{"formula": "monoclinic ReHgO4Cl", "sg": "C2/m, #12", "xc": "DFT-HSE06", "computed minimum direct band gap [eV]": 4.40, "computed energy gap including spin-orbit interaction [eV]": 4.22, "computed minimum direct band gap with spin-orbit coupling [eV]": 4.35}
{"formula": "InAsSe", "sg": "Pbam", "xc": "DFT-HSE06", "computed minimum direct band gap [eV]": 1.51}
{"formula": "orthorhombic CsFeHPO4F2", "sg": "C2221, #20", "xc": "DFT-HSE06", "computed minimum direct band gap [eV]": 4.34}
{"formula": "tetragonal AuLi3O2", "sg": "P42/mnm, #136", "xc": "DFT-HSE06", "computed minimum direct band gap [eV]": 3.78, "computed energy gap including spin-orbit interaction [eV]": 3.57, "computed minimum direct band gap with spin-orbit coupling [eV]": 3.57}
{"formula": "β-Cu5O8Se2Cl2", "xc": "DFT-HSE06", "computed minimum direct band gap [eV]": 2.98}
{"formula": "trigonal PtBaGeO6", "sg": "P312, #149", "xc": "DFT-HSE06", "computed minimum direct band gap [eV]": 0.95}
{"formula": "orthorhombic CdAg2Br2Cl2", "sg": "Pmn21, #31", "xc": "DFT-HSE06", "computed minimum direct band gap [eV]": 2.91, "computed energy gap including spin-orbit interaction [eV]": 2.86}
{"formula": "trigonal MoTlCsBr6", "sg": "P-31c, #163", "xc": "DFT-HSE06", "computed minimum direct band gap [eV]": 1.46}
{"formula": "triclinic Cs2(C6HO4Cl2)2(C6H2O4Cl2)·6H2O", "sg": "P-1, #2", "xc": "DFT-HSE06", "computed minimum direct band gap [eV]": 2.04, "computed energy gap including spin-orbit interaction [eV]": 2.04}
{"formula": "delafossite CuAlO2", "sg": "R-3m", "case": "no spin", "xc": "DFT-HSE06", "computed minimum direct band gap [eV]": 4.00, "mass density [g/cm^3]": 5.11, "measured": "CuAlO2 (delafossite, R-3m): density 5.06 g/cm³"}
{"formula": "triclinic C13H12Cl3N3Zn", "sg": "P-1, #2", "xc": "DFT-HSE06", "computed minimum direct band gap [eV]": 2.46, "computed energy gap including spin-orbit interaction [eV]": 2.46}
{"formula": "rhombohedral TmRbO2", "sg": "R-3m, #166", "xc": "DFT-HSE06", "remark": "4f levels left out", "computed minimum direct band gap [eV]": 5.37}
{"formula": "GaAsSe", "sg": "Pnma", "xc": "DFT-HSE06", "computed minimum direct band gap [eV]": 1.81}
{"formula": "orthorhombic C5H9N2O8Tm", "sg": "C2221, #20", "xc": "DFT-HSE06", "remark": "4f levels left out", "computed minimum direct band gap [eV]": 6.39}
{"formula": "Pr2H2SeS", "sg": "P-3m1", "xc": "DFT-HSE06", "remark": "4f levels left out", "computed minimum direct band gap [eV]": 2.78}
{"formula": "tetragonal Ga4GeSb2Se", "sg": "I-42m, #121", "xc": "DFT-HSE06", "computed minimum direct band gap [eV]": 0.66}
{"formula": "trigonal Pb2TeBr2", "sg": "P-3m1, #164", "xc": "DFT-HSE06", "computed minimum direct band gap [eV]": 2.24, "computed energy gap including spin-orbit interaction [eV]": 1.41, "computed minimum direct band gap with spin-orbit coupling [eV]": 1.41}
{"formula": "chalcopyrite cadmium tin phosphide", "sg": "I-42d, #122", "xc": "HSEsol", "computed minimum direct band gap [eV]": 1.20, "measured": "band gap 1.17 eV (chalcopyrite, direct, lowest interband transition A)"}
{"formula": "CoSCl", "sg": "Pmmn", "xc": "DFT-HSE06", "computed minimum direct band gap [eV]": 1.30, "computed energy gap including spin-orbit interaction [eV]": 1.18, "computed minimum direct band gap with spin-orbit coupling [eV]": 1.30}
{"formula": "triclinic C16H15BrCl3NO2", "sg": "P-1, #2", "xc": "r2SCAN+rVV10", "computed minimum direct band gap [eV]": 2.04}
{"formula": "pyrochlore V2Lu2O7", "xc": "r2SCANh", "computed minimum direct band gap [eV]": 1.56, "mass density [g/cm^3]": 7.77, "energy relative to competing phases [meV atom⁻¹]": 39}
{"formula": "orthorhombic iridium disulfide", "sg": "Pnma, #62", "xc": "DFT-PBE", "computed minimum direct band gap [eV]": 0.60, "measured": "band gap 0.9 eV (powder, 300 K, optical absorption)"}
{"formula": "cubic OsAlSr2O6", "sg": "Fm-3m, #225", "xc": "DFT-HSE06", "computed minimum direct band gap [eV]": 2.16}
{"formula": "Ag6RhF12", "sg": "R-3", "xc": "DFT-HSE06", "computed minimum direct band gap [eV]": 0.19}